DFT results

1. ScMgSbTe in P4/mmm, No. 123: r2SCAN volume per atom 26 Å3/atom
2. Fe5Al4Si in C2/m: r2SCAN volume per atom 12 Å3/atom
3. ZrSn2S5Se in P3m1, +0.8% biaxial strain in the (0001) plane: r2SCAN+D3(BJ) volume per atom 24 Å3/atom
4. In17RuMo2SbO36 in P1, No. 1: r2SCAN volume per atom 12 Å3/atom
5. YRuGaSb3 in I4/mmm, No. 139: r2SCAN+rVV10 volume per atom 23 Å3/atom
6. AgAsSe2 in R-3, No. 148: r2SCAN+rVV10 volume per atom 24 Å3/atom; vs experimental value: AgAsSe2 (R-3m): volume = 22.54 Å³/atom (diffraction)
7. Tl2CeMgSe4 in P2/m, No. 10: r2SCAN+rVV10 volume per atom 28 Å3/atom
8. tetragonal SrHfO3: PET-OMat-S (machine-learned potential) volume per atom 14 Å3/atom
9. Zr2GaC in R3m, No. 160: PET-OMat-S (machine-learned potential) volume per atom 17 Å3/atom
10. Ta7VCr2Mn2 in I4mm: r2SCAN volume per atom 15 Å3/atom
11. Sr5CaAs4 in Immm: r2SCAN+rVV10 volume per atom 35 Å3/atom
12. Sc4Zr2C3S3 in C2/c, No. 15: r2SCAN volume per atom 15 Å3/atom
13. HfSn4Se9Te in P3m1, No. 156: rVV10 volume per atom 27 Å3/atom
14. MoP2 in C2/m: WC volume per atom 15 Å3/atom
15. Hf2IrIn in P4/mmm, No. 123: r2SCAN volume per atom 19 Å3/atom
16. Ag3PO4 in P-43n, -0.8% uniaxial strain along [001]: r2SCAN volume per atom 14 Å3/atom; vs experimental value: unstrained Ag3PO4 (P-43n): volume = 13.68 Å³/atom (diffraction)
17. Y2NiIr in P21/m: r2SCAN volume per atom 21 Å3/atom
18. Mg3RhAu2Ga3 in P-62m: r2SCAN volume per atom 17 Å3/atom
19. Rh2IrZn8 in Immm, No. 71: r2SCAN volume per atom 14 Å3/atom
20. half-Heusler LiCdAs in F-43m, No. 216: r2SCAN volume per atom 21 Å3/atom
21. C7H10O5 in P21, No. 4, pressurized to 0.5 GPa: rVV10 volume per atom 8 Å3/atom; vs experimental value: C7H10O5 (P21) at ambient pressure: volume = 9.03 Å³/atom (100 K, diffraction)
22. MnFe4Ga in P-1, No. 2: r2SCAN volume per atom 13 Å3/atom
23. Cs2RbRuO4 in C2, No. 5: r2SCAN volume per atom 23 Å3/atom
24. SrCr2C2 in I4/mmm, No. 139: PBEsol volume per atom 14 Å3/atom